1. beta-niobium oxynitride: r2SCAN+D4 volume 10.6 Å³/atom; vs experimental value: volume 10.65 Å³/atom (diffraction)
2. tetragonal As1 Ca1 Na1 [P4/nmm, No. 129]: PET-OMAD-S+D3(BJ) (machine-learned potential) energy of formation -0.74 eV/atom
3. hexagonal Ga3 Ir2 Y1 [P6/mmm, No. 191]: r²SCAN density 10.93 g/cm³, cohesive energy 5.17 eV/atom, states at Fermi level 0.59 per eV per atom
4. cinnabar HgTe [P3121]: HSE06 theoretical least direct gap 1.42 eV; vs experimental value: HgTe (zincblende, F-43m): band gap 0.0 eV (298 K, zero-gap, direct)